{"compound": "monoclinic N8Na4Np3Sc", "space_group": "C2/m", "method": "r2SCAN meta-GGA", "calculated band gap in the semiconducting spin channel [eV]": 1.41}
{"compound": "orthorhombic AsGa3InSb3", "space_group": "Pmm2", "method": "HSE06 hybrid DFT", "enthalpy of formation [eV per atom]": -0.3}
{"compound": "tin dioxide (101)/monoclinic gallium oxide (100)", "method": "r2SCAN+rVV10", "work of separation W_sep [J/m^2]": 1.26, "minimum distance across the interface d_min [Å]": 1.89, "interface dipole barrier [eV]": 0.826}
{"compound": "tetragonal B4Co4Y", "space_group": "P4_2/nmc", "method": "r2SCAN meta-GGA", "remark": "metallic, and in good metals electrons carry most of the heat", "bulk-to-shear modulus ratio": 2.00, "longitudinal elastic wave velocity (vl) [km s⁻¹]": 7.44, "speed of sound (transverse waves) [km s⁻¹]": 4.07, "vm [km s⁻¹]": 4.54, "T_Debye [K]": 636, "lower limit of lattice thermal conductivity [W/mK]": 1.9}
{"compound": "monoclinic Ag4K2S3", "space_group": "C2/m", "system": "Ba_K, 4i position, fractional coordinates 0.17, 0, 0.34", "method": "r2SCAN with HSE06 band edges", "(0/+1) level relative to the valence band maximum [eV]": 0.86, "(0/+1) level's depth below the conduction band minimum [eV]": 0.02}
{"compound": "orthorhombic rubidium tetrachlorocuprate (Rb2CuCl4)", "space_group": "Cmce", "method": "B3LYP", "a [Å]": 15.758, "cell parameter along the b axis [Å]": 7.495, "cell parameter along the c axis [Å]": 7.495, "measured": "a = 15.54 Å (295 K, neutron powder diffraction, on the paper's own axes)"}
{"compound": "triclinic K6Mo4O21U2", "space_group": "P-1", "method": "r2SCAN shifted to the HSE06 gap", "static refractive index n(0)": 1.79, "electronic contribution to the dielectric constant": 3.20, "index of refraction at 589 nm": 1.83, "double refraction at long wavelengths": 0.043, "Δn at 589 nm": 0.051, "Abbe value": 29}
{"compound": "hexagonal Ba2OSb2Zn2", "space_group": "P6_3/mmc", "system": "n-type carriers", "method": "HSE06 + spin-orbit coupling", "thermopower at 600 K for a doping level of 1e+18 cm⁻³ [uV/K]": -563, "thermopower at 600 K for a doping level of 1e+19 cm⁻³ [uV/K]": -366, "thermopower at 600 K for a doping level of 1e+20 cm⁻³ [uV/K]": -179, "thermopower at 600 K for a doping level of 1e+21 cm⁻³ [uV/K]": -55}
{"compound": "monoclinic Co3Pt7", "space_group": "C2/m", "method": "r2SCAN meta-GGA", "bulk modulus B [GPa]": 241}
{"compound": "orthorhombic cobalt gallate (CoGa2O4)", "space_group": "Imma", "method": "r2SCAN+U", "rms displacement of Co along the a axis at 298 K [Å]": 0.066, "√⟨u_b²⟩ of Co at 298 K [Å]": 0.064, "Co c-axis RMS displacement at 298 K [Å]": 0.064, "rms displacement of Ga along the a axis at 298 K [Å]": 0.064, "√⟨u_b²⟩ of Ga at 298 K [Å]": 0.059, "Ga c-axis RMS displacement at 298 K [Å]": 0.059}
{"compound": "cubic AuCa6IrSr2", "space_group": "Fm-3m", "method": "r2SCAN meta-GGA", "imaginary part of the dielectric constant due to interband transitions at 3 eV": 3.7, "imaginary part of the dielectric constant due to interband transitions at 5 eV": 2.6}
{"compound": "monoclinic InK3La2S6", "space_group": "C2/m", "method": "r2SCAN+rVV10", "E_hull [meV/atom]": 48, "atomization energy per atom [eV per atom]": 4.50, "crystal density [g cm⁻³]": 3.59}